Calculated properties

Formula  Space group  Case  observed  Functional  Remark  Result
In2AuPt  No. 164  -  -  DFT-r2SCAN  metallic, and in good metals electrons carry most of the heat  electronic thermal conductivity by Wiedemann Franz at 300 K 94 W/(m K); bulk over shear modulus 4.56; longitudinal sound speed 3.33 km/s; transverse sound speed 1.37 km/s; mean sound speed 1.55 km/s; Debye temperature 167 K; minimum lattice thermal conductivity 0.44 W/(m K)
A15 Nb3Sb  -  -  Debye temperature 345 K (by calorimetry)  DFT-r2SCAN  metallic, and in good metals electrons carry most of the heat  electronic thermal conductivity by Wiedemann Franz at 300 K 11 W/(m K); bulk over shear modulus 2.08; longitudinal sound speed 5.73 km/s; transverse sound speed 3.10 km/s; mean sound speed 3.46 km/s; Debye temperature 390 K; minimum lattice thermal conductivity 0.95 W/(m K)
MnPt2  I41/amd  -  -  DFT-r2SCAN  metallic, and in good metals electrons carry most of the heat  electronic thermal conductivity by Wiedemann Franz at 300 K (PBEsol) 37 W/(m K); bulk over shear modulus 2.31; longitudinal sound speed 4.43 km/s; transverse sound speed 2.32 km/s; mean sound speed 2.60 km/s; Debye temperature 314 K; minimum lattice thermal conductivity 0.83 W/(m K)
L10 MnPd  P4/mmm  at 300 K  -  DFT-r2SCAN  metallic, and in good metals electrons carry most of the heat; the lattice part leaves out scattering by electrons, so may be too high  electronic thermal conductivity by Wiedemann Franz at 300 K (PBEsol) 61 W/(m K); lattice thermal conductivity within one 100 nm grain (a) 11 W/(m K); lattice thermal conductivity within one 100 nm grain (b) 11 W/(m K); lattice thermal conductivity within one 100 nm grain (c) 8.3 W/(m K)